trilithium antimonide (Li3Sb) (#225), [001]–[110] shear strain: +5.4%
functional: PBEsol
remark: doubtful: differences from other cells or methods may come from unequal k-meshes, smearings or other settings
electron effective mass: 0.36 m₀

SnCuMg (#129)
functional: PET-MAD, harmonic (on a structure that the potential relaxed and DFT didn't)
MLIP-predicted lowest ω_opt(Γ) (< 0 if imaginary): 49 cm⁻¹
maximum phonon frequency at Γ from a machine-learned interatomic potential (no NAC): 226 cm⁻¹
minimum phonon frequency over cell-doubling q-points with a machine-learned interatomic potential (negative values denote imaginary frequencies): 20 cm⁻¹
largest imaginary phonon frequency from a machine-learning potential (given as negative, 0 if none): 0 cm⁻¹
highest phonon frequency from a machine-learned interatomic potential: 242 cm⁻¹
mean phonon frequency ⟨ω⟩ (MLIP): 143 cm⁻¹

Cs2Si2S5 (#121)
functional: r2SCAN
r2SCAN-calculated ε_inf: 3.46

Cu8BaAs4 (#87)
functional: r²SCAN+rVV10
spin polarization of the current (negative for minority spin): 0.0 %
root mean square Fermi velocity: 4.66 10⁵ m/s
minimum plasma frequency over all directions: 2.42 eV
ρλ: 22.7 10⁻¹⁶ Ω m²
resistivity–mean free path product along the most favorable axis: 12.4 10⁻¹⁶ Ω m²
resistivity times electron mean free path along the axis where the product is largest: 38.8 10⁻¹⁶ Ω m²

SnGeBi2Te5 (#1), P1-ordered, unlike-pair fraction 44%
functional: PBEsol
remark: doubtful: the gap is so narrow that the bands may be crossed or inverted
theoretical E_gap: 0.1 eV

TlSn2F5 (P3)
functional: r2SCAN
ρ_calc: 5.65 g/cc
ΔE vs. competing phases: 4 meV per atom
cohesive energy of the solid: 3.92 eV atom⁻¹

Pd30Sc2Ca8Ge5 (#166)
functional: r2SCAN
net magnetization: 0.0 μ_B/atom

β-lithium aluminide (#227)
functional: r2SCAN
average volume per atom: 16 Å³/atom

K4Ra2SnAs4 (Pna21)
functional: r²SCAN+rVV10
ρ_calc: 4.34 g/cc
cohesive energy of the solid: 2.88 eV atom⁻¹

yttrium(III) fluoride (YF3) (#164)
functional: r2SCAN
ΔEf: -4.4 eV atom⁻¹
measured: YF3 (Pnma): formation enthalpy = -4.4525 eV/atom (298 K)

NV in diamond (charge state −1, cap: 3 × Si)
functional: r²SCAN hyperfine tensor with core polarisation
Fermi contact interaction for carbon-13 at C1: 129 MHz

AlWC2 (P-6m2)
functional: PET-OMat-S (machine-learned potential)
average volume per atom: 12 Å³/atom

fcc copper
functional: PBEsol
average volume per atom: 11 Å³/atom
measured: volume = 11.81 Å³/atom (diffraction)

MoNbTaP3 (#174)
functional: PBEsol
remark: doubtful
electron-phonon coupling parameter: 0.231

thallium monofluoride (TlF) (#129)
functional: vdW-DF-cx
net magnetization: 0.0 μ_B/atom

yttrium hexaboride (YB6) (#221), at p = 10 GPa
functional: AM05
theoretical E_gap: 0.0 eV

Sn5SiO12P2 (#45)
functional: r²SCAN+rVV10
average volume per atom: 16 Å³/atom

La3CuAl3Ge2 (P-62m)
functional: PBEsol
average volume per atom: 22 Å³/atom

caesium iodide (CsI) (#225)
functional: r2SCAN
electron effective mass: 0.35 m₀
measured: CsI (CsCl type, Pm-3m): electron mass = 0.42 m_e (band mass, not polaron mass)

CuZrHf (#46)
functional: isotropic Eliashberg theory in PBEsol
superconducting Tc within the isotropic approximation to Eliashberg theory: 11.9 K

(HF)3(NF3) (R3)
functional: the Bethe-Salpeter equation for an X-ray absorption spectrum (on r²SCAN's bands)
N K-edge XANES first-peak cross section (BSE): 25.829 Mb

RhSrO3 (#62)
functional: r2SCAN
ΔEf: -1.8 eV atom⁻¹

LiCl·H2O (Cmcm)
functional: r²SCAN (on a learned potential's structures, which DFT didn't relax again where its forces were small, with any size correction from that potential's own relaxations)
Em (Li vacancy, 3D): 0.19 eV

LaLiF4 (#38)
functional: r2SCAN
ΔEf: -3.9 eV atom⁻¹

PdRb2H4 (#139)
functional: r²SCAN+rVV10
ρ_calc: 3.24 g/cc
ΔE vs. competing phases: -24 meV per atom
cohesive energy of the solid: 2.54 eV atom⁻¹

PtPBr (#156), 2D form, 5 layers thick
functional: PBE+D3(BJ)
cleavage energy: 0.4 J m-2

HgSe (R-3)
functional: r2SCAN
ΔEf: -0.2 eV atom⁻¹
measured: HgSe (sphalerite, F-43m): formation enthalpy = -58.6 kJ/mol

MnHf3N3 (P4/mmm), double counting: following, kelvin: 600
functional: PBEsol+DMFT at 600 K
proportion of states on the magnetic ions at the poorer edge of the DMFT band gap, defined as 0 if the gap is absent or set by a broad band: 0.0 %

ordered W0.5Mo0.5Se2 (#51), 2D form, 3 layers thick
functional: PET-MAD-S 1.6+D3(BJ) (machine-learned potential)
cleavage energy: 0.5 J m-2

NbTiAs (#139)
functional: r2SCAN
average volume per atom: 16 Å³/atom

K2BaSiO4 (I4/mcm), compare: mixture
functional: PBEsol
V_PBEsol: 16.37 Å³/atom
PBEsol formation enthalpy ΔHf at 0 K: -2.463 eV atom⁻¹

2H-carborundum
functional: PBEsol
Hill shear modulus: 184.7 GPa
isotropic Young's modulus in the Voigt–Reuss–Hill (VRH) scheme: 434.2 GPa
total energy per atom referenced to the zinc-blende (B3) structure: 2.02 meV per atom
polycrystalline Poisson's ratio ν (Hill average): 0.175
calculated Vickers hardness (empirical relation): 27.89 GPa
measured: SiC (6H, P63mc): Poisson's ratio = 0.17; SiC (phase not stated): shear modulus = 181 GPa (ceramic, 99.99% purity), Knoop hardness = 2480 kgf/mm² (single crystal); SiC (α, P63mc): Young's modulus = 400 GPa (ceramic, sintered)